{"compound": "tetragonal Ni2PdGa2", "space_group": "No. 127", "method": "r2SCAN", "Bader partial charge averaged over Ni sites [e]": -0.22, "Bader partial charge averaged over Pd sites [e]": -0.30, "Bader partial charge averaged over Ga sites [e]": 0.37}
{"compound": "tetragonal tungsten oxytetrabromide (WOBr4)", "space_group": "No. 79", "system": "O on the Br site", "method": "r2SCAN+rVV10 with HSE06 band edges", "number of unpaired electrons (q = +1)": 0.00, "number of unpaired electrons (q = 0)": 1, "number of unpaired electrons (q = -1)": 0.00}
{"compound": "hexagonal RbLuO2", "space_group": "No. 194", "method": "r2SCAN", "in-plane electron effective mass m*_ab [m_0]": 0.55, "conduction-band effective mass along c [m_0]": 0.66}
{"compound": "tetragonal Mg2Zn3O5", "space_group": "No. 139", "experiment": "Zn0.6Mg0.4O (alloy, wurtzite, P63mc): optical gap 4.35 eV (film, 298 K, direct-gap plot, excitonic edge, barrier layer, optical transmittance)", "method": "LDA", "calculated energy band gap [eV]": 1.64}
{"compound": "orthorhombic MnAlSn", "space_group": "No. 62", "method": "r2SCAN", "remark": "without LO-TO splitting", "top zone-centre optical mode [cm^-1]": 384}
{"compound": "orthorhombic CsNa3P4O12·4H2O", "space_group": "No. 44", "system": "conduction electrons", "method": "r2SCAN + spin-orbit coupling", "thermoelectric power at 900 K and a carrier density of 1e+18 cm⁻³ [μV/K]": -557, "thermoelectric power at 900 K and a carrier density of 1e+19 cm⁻³ [μV/K]": -360, "thermoelectric power at 900 K and a carrier density of 1e+20 cm⁻³ [μV/K]": -174}
{"compound": "cubic Co3Ni", "space_group": "No. 221", "method": "r2SCAN", "density ρ [g/cc]": 9.14, "energy relative to competing phases [meV/atom]": 14, "cohesive energy of the solid [eV per atom]": 4.72, "N(E_F) [per eV per atom]": 0.73}
{"compound": "tetragonal Ca5MgGa2", "space_group": "No. 140", "method": "r2SCAN", "magnetization M [μB per atom]": 0.04}
{"compound": "TaRh3 on top of beryllium telluride (001)", "method": "r2SCAN", "interface energy E_int [J/m^2]": 1.07}
{"compound": "cubic MoCr", "space_group": "No. 221", "method": "r2SCAN", "magnetization M [μB per atom]": 0.10}
{"compound": "tetragonal Nb2Co2In", "space_group": "No. 127", "system": "uniaxial strain ∥ [100]: -1.5%", "method": "r2SCAN", "V/N [Å3/atom]": 15.1}
{"compound": "orthorhombic arsenic monoselenide (AsSe)", "space_group": "No. 36", "system": "under 4.5 GPa pressure", "experiment": "AsSe (P21/c) at ambient pressure: volume 26.63 Å³/atom (diffraction)", "method": "rev-vdW-DF2", "V/N [Å3/atom]": 21.1}
{"compound": "TaPdSi", "space_group": "P-62m", "system": "on the lattice of ZrPdSi", "method": "r2SCAN", "density of states within about 0.2 eV of the Fermi energy [states/eV per atom]": 0.820}
{"compound": "rhombohedral LaHI2", "space_group": "No. 160", "method": "r2SCAN+D3(BJ)", "remark": "without LO-TO splitting", "top zone-centre optical mode [cm^-1]": 872}
{"compound": "hexagonal Sr3Ca3RhPd2 (10-10)", "space_group": "No. 189", "method": "r2SCAN", "surface energy σ [J/m^2]": 0.53}
{"compound": "monoclinic MgH4O2Br2", "space_group": "No. 12", "method": "SevenNet-l3i5 (machine-learned potential)", "formation energy from the elements [eV per atom]": -1.25}
{"compound": "BaSbGaS4", "space_group": "P21/m", "system": "Cd substituting for Ga, 1 in 4", "method": "PBEsol", "calculated max. energy gap near E_F [eV]": 1.813, "calculated E_gap (HOMO-LUMO) [eV]": 0.000}
{"compound": "cubic Pb2GdAl3O8", "space_group": "No. 224", "method": "r2SCAN", "K/G": 2.12, "v_l [km/s]": 5.37, "v_t [km/s]": 2.89, "average sound speed v_avg [km/s]": 3.23, "characteristic Debye temperature Θ [K]": 388, "minimum lattice contribution to the thermal conductivity [W m-1 K-1]": 1.0}
{"compound": "orthorhombic AgAu4Ga", "space_group": "No. 74", "method": "r2SCAN", "minimum gold–gallium bond distance d_min [angstrom]": 2.64, "minimum silver–gold bond distance d_min [angstrom]": 2.83}
{"compound": "TiRuNi2Ge2", "space_group": "P4mm", "method": "PET-OMat-S (machine-learned potential)", "elastic modulus C44 [GPa]": 42.64, "ν_VRH": 0.400}
{"compound": "orthorhombic potassium calcium fluoride (KCaF3)", "space_group": "No. 62", "system": "interstitial F", "method": "HSE06", "(+1/0) charge transition level above the VBM [eV]": 0.63, "(+1/0) charge transition level below the CBM [eV]": 8.34, "(0/-1) charge transition level above the VBM [eV]": 2.47, "(0/-1) charge transition level below the CBM [eV]": 6.49}
{"compound": "monoclinic Ba2In(OH)7", "space_group": "No. 15", "method": "HSE06", "calculated energy band gap [eV]": 5.43}
{"compound": "tetragonal Fe6GaSi", "space_group": "No. 123", "method": "r2SCAN", "slope of ω(P) for the highest-energy phonon [cm-1/GPa]": 3.4, "mode gamma of the highest-energy phonon": 1.68, "minimum mode Grüneisen parameter for frequencies at or above 50 cm-1": 1.39, "B [GPa]": 172}
{"compound": "tetragonal NiAl2", "space_group": "No. 140", "method": "r2SCAN", "formation energy from the elements [eV per atom]": -0.47}